Calculated properties

[HSE06] a-Hf2Si2N2O5, Sn_{Si} (remark: this method missed its lab check in oxides; a learned potential made the glass): σ[ε_vert(-1→0) − E_VBM] over sites = 0.91 eV, σ[ε_vert(-2→-1) − E_VBM] over sites = 0.73 eV
[HSE06] trigonal Mo2MnS2Se4 in P3m1 (remark: not the ground state): net magnetic moment μ = 0.33 Bohr magnetons per atom
[r²SCAN+rVV10] triclinic MgSnGe2Cl8 in P-1: E_above_hull = 65 meV per atom, crystal binding energy relative to isolated atoms = 3.27 eV per atom, crystallographic density Dx = 3.00 g/cc, SOC-corrected formation energy = -1.275 eV per atom
[r²SCAN] tetragonal gadolinium thiophosphate in I41/acd: electron DOS effective mass = 30 m₀, conduction-band effective DOS at 300 K = 4e+21 cm⁻³, energy separation to the next conduction band of the same spin = 0.00 eV, hole effective mass = 2.1 m₀, mh* (DOS) = 3.1 m₀, Nv at 300 K = 1.4e+20 cm⁻³
[r²SCAN shifted to the HSE06 gap] orthorhombic TlNbWO6 in Imma: static refractive index n(0) = 2.28, high-frequency dielectric constant = 5.20, index of refraction at 589 nm = 2.39, long-wavelength birefringence = 0.030, birefringence at 589 nm = 0.032, constringence = 17
[r²SCAN+rVV10] monoclinic Cs2Pu2HfSe6 in C2/m: calculated direct band gap = 0.59 eV, calculated band gap with SOC = 0.55 eV
[r²SCAN+rVV10 with HSE06 band edges] CuP10 in P-1, Se on P's site, site 2i at 0.25 0.91 0.55, in the growth that favours it most: E_form (EF at midgap) = 0.98 eV
[r²SCAN+rVV10 with dielectric-dependent hybrid r²SCAN band edges] ZnGeAs2 (100) covered by ZnSnP2 (100), lattice match 2 (remark: not checked against measurements): Ev(ZnSnP2) - Ev(ZnGeAs2) = -0.46 eV, Ec(ZnSnP2) - Ec(ZnGeAs2) = 0.34 eV
[HSE06] tetragonal BaMgO2 in P4/nmm, V_{Mg}: double acceptor level (−1/−2) above Ev = 1.05 eV, double acceptor level (−1/−2) below Ec = 3.13 eV
[PBEsol+D3] tetragonal Cs2TeCl4I2 in I4/mmm: hole effective mass (harmonic mean over directions) = 1.368 m₀, highest Γ-point phonon frequency of the simulation cell = 263.1 cm⁻¹
[r²SCAN+rVV10 shifted to the HSE06 gap] monoclinic RbSb2 in C2/m: calculated absorption onset energy minus bandgap = 0.71 eV, photon energy at which the direct absorption coefficient reaches 10 μm⁻¹ = 1.86 eV, 589 nm absorption coefficient due to k-conserving transitions = 20 per μm, photovoltaic efficiency limit of a 0.5 μm film from direct optical transitions = 15.3 %
[r²SCAN] (110)-oriented alpha-Fe6Ga5 surface, half a plane of Fe termination above FeGa: WF = 4.27 eV
[r²SCAN] kappa-phase Zr9Mo4O3, 600 K (remark: metallic, and in good metals electrons carry most of the heat; the lattice part leaves out scattering by electrons, so may be too high): lattice heat conductivity = 4.9 W m-1 K-1, isotopically pure lattice thermal conductivity = 5.1 W m-1 K-1, κ_lat (grain size 100 nm) = 3.5 W m-1 K-1, lattice thermal diffusivity (D_lat) = 2.1 mm²/s, volumetric heat capacity at constant volume = 2.34 MJ/(m³ K), heat-capacity-weighted anharmonic linewidth (% of frequency) = 1.8
[a Pourbaix diagram (r²SCAN, with tabulated energies of ions and oxides)] hexagonal CaAs2O6 in P63/mcm, pH: 7: Gibbs free energy relative to the stable Pourbaix phases at 1.23 V and pH 7 = 0.08 eV per atom, atomic fraction lost to dissolution or gas evolution at pH 7 and 1.23 V (excluding O and H) = 100 %, volume of oxygen-bearing solid decomposition products relative to the original volume at 1.23 V and pH 7 = 0.0
[r²SCAN] rhombohedral Na2RhTeO6 in R3: VB1–VB2 splitting in the spin channel of the VBM = 0.01 eV
[HSE06] tetragonal nickel cobaltite in P4122: size of the largest magnetic moment inside any cobalt atomic sphere = 2.43 μB, size of the largest magnetic moment inside any nickel atomic sphere = 1.26 μB
[r²SCAN with HSE06 band edges] cubic Sc4C3 in I-43d, Co_{Sc} (remark: further charges may be stable): PL band width W(300 K) for electron capture by the -1 state = 0.24 eV
[PBEsol] LaGdGa2Al6 in Amm2: formation energy = -0.39 eV per atom
[HSE06] monoclinic Sr3Nb4O8Te in P21/m: calculated direct band gap = 1.86 eV
[r²SCAN+DMFT at 600 K with J = 0.4 eV and a fixed double counting, paramagnetic] orthorhombic CoPd5Ge3 in Pmm2, j: 0.4, double counting: fixed, bands: r2scan, kelvin: 600: paramagnetic DMFT band gap = 0.0 eV, largest screened local moment along one axis from paramagnetic DMFT = 0.81 μB, largest unscreened (instantaneous) local moment along one axis within DMFT = 1.48 μB
[r²SCAN0] rhombohedral neodymium aluminate in R-3c (remark: of the electrons alone, at long wavelengths): refractive index n = 1.97, Δn = 0.0243
[r²SCAN] stannite copper zinc germanium selenide, Cu 2p, reference: copper, in space group 225: EB referred to the valence-band maximum (VBM) = 932.24 eV, binding energy shift ΔEB = -0.46 eV, initial-state contribution to the core-level shift = -1.14 eV, final-state contribution to the core-level shift = 0.69 eV
[r²SCAN] Y2Ir2Al in C2/c: mean Bader basin volume V_Bader of Y = 15.5 Å^3, mean Bader basin volume V_Bader of Ir = 30.2 Å^3, mean Bader basin volume V_Bader of Al = 10.5 Å^3
[r²SCAN] BaTi5N6 in P4/nmm: imaginary part of the interband dielectric function averaged over 800–2500 nm = 13.9, average 700–1350 nm optical absorption per particle volume for a small spherical nanoparticle in water = 11.3 μm² per μm³, average 400–700 nm optical absorption per particle volume for a small spherical nanoparticle in water = 21.6 μm² per μm³
[r²SCAN+rVV10] orthorhombic K3NbS4 in Pnma: specific heat at constant volume at 298 K = 0.544 J/g·K
[HSE06] La3InO6 in Ia-3: calculated band-gap energy = 3.07 eV
[PBEsol] Mg4CdZnO6 in P-3m1, -2.4% uniaxial strain along [0001]: lowest optical phonon frequency at Γ (imaginary shown as negative) = 78.08 cm⁻¹, mean phonon thermal conductivity κph at a temperature of 300 K = 9.488 W m-1 K-1, lattice thermal conductivity κ⊥ (normal to c) at 300 K = 10.86 W m-1 K-1, mean phonon thermal conductivity κph at 300 K, excluding phonon-isotope scattering = 9.765 W m-1 K-1
[PBEsol] orthorhombic Al2BAs3 in Imm2, +1.5% shear deformation between [001] and [100]: E_strain = 0.882 meV per atom, shear stress component = 0.964 GPa
[r²SCAN] tetragonal Ir2AgB2 in I4/mmm: intraband plasma frequency = 4.98 eV, √⟨v_F²⟩ = 6.91 ×10⁵ m/s, ρλ = 14.6 ×10⁻¹⁶ Ω m², lowest Drude plasma frequency = 1.61 eV, maximum plasma frequency = 5.99 eV, ρλ product along the best axis = 10.1 ×10⁻¹⁶ Ω m²
[r²SCAN] tetragonal Ni4IrPd in P4/mmm: interband ε2 at 3 eV = 13, interband ε2 at 5 eV = 5.4
[r²SCAN] MgFe6Ge6 in P6/mmm: ε′(633 nm) = 3.5, ε2 at 633 nm = 22
[r²SCAN] La3Fe2 in C2/m: elastic constant C11 = 51.1 GPa, elastic constant C12 = 24.5 GPa, elastic constant C13 = 16.3 GPa, elastic constant C22 = 38.7 GPa, elastic constant C23 = 25.1 GPa, elastic constant C33 = 48.6 GPa